{"formula": "Rb2GeF6 (trigonal, P-3m1, Z = 1)", "source": "measured", "unit cell volume": "140.5 Å³, or 15.61 Å³ per atom"}
{"formula": "BaSO4 (Pnma, 24 atoms per cell, powder XRD at ambient conditions)", "source": "measured", "unit cell volume": "345.8 Å³, or 14.41 Å³ per atom"}
{"formula": "Ag3SbS3 (R3c, hexagonal axes, 42 atoms per cell, diffraction)", "source": "measured", "unit cell volume": "918.7 Å³, or 21.87 Å³ per atom"}
{"formula": "ErNi2B2C (I4/mmm, 12 atoms per cell, diffraction)", "source": "measured", "unit cell volume": "130.3 Å³, or 10.86 Å³ per atom"}
{"formula": "K3FeO4 (Pnma, 32 atoms per cell, diffraction)", "source": "measured", "unit cell volume": "548.8 Å³, or 17.15 Å³ per atom"}
{"formula": "La2CuO4 (tetragonal, I4/mmm, Z = 2)", "source": "measured", "unit cell volume": "191.3 Å³, or 13.67 Å³ per atom"}
{"formula": "MgCO3 (calcite-type rhombohedral, R-3c, hexagonal axes, Z = 6, 300 K, hexagonal setting, energy-dispersive powder XRD)", "source": "measured", "unit cell volume": "279.3 Å³, or 9.31 Å³ per atom"}
{"formula": "NaClO4 (Cmcm, Z = 4, diffraction)", "source": "measured", "unit cell volume": "323.9 Å³, or 13.50 Å³ per atom"}
{"formula": "BaTiO3 (perovskite, Pm-3m, 5 atoms per cell)", "source": "measured", "unit cell volume": "64.57 Å³, or 12.91 Å³ per atom"}
{"formula": "YbPt (Pnma, 8 atoms per cell, diffraction)", "source": "measured", "unit cell volume": "165 Å³, or 20.63 Å³ per atom"}
{"formula": "Yb3S2F4 (I4/mmm, Z = 2, diffraction)", "source": "measured", "unit cell volume": "278.7 Å³, or 15.48 Å³ per atom"}
{"formula": "Ba3Zr2S7 (n=2 Ruddlesden-Popper, with octahedral rotation, P42/mnm, Z = 4, single crystal, single-crystal X-ray diffraction)", "source": "measured", "unit cell volume": "1275 Å³, or 26.56 Å³ per atom"}
{"formula": "Co3Mo3N (Fd-3m, Z = 16, 295 K, time-of-flight powder neutron diffraction)", "source": "measured", "unit cell volume": "1340 Å³, or 11.96 Å³ per atom"}
{"formula": "BaAg5 (P6/mmm, 6 atoms per cell, diffraction)", "source": "measured", "unit cell volume": "134.5 Å³, or 22.42 Å³ per atom"}
{"formula": "FeS (troilite, P-62c, Z = 12)", "source": "measured", "unit cell volume": "360.2 Å³, or 15.01 Å³ per atom"}
{"formula": "LiCaFeF6 (trigonal, P-31c, Z = 2)", "source": "measured", "unit cell volume": "222.7 Å³, or 12.37 Å³ per atom"}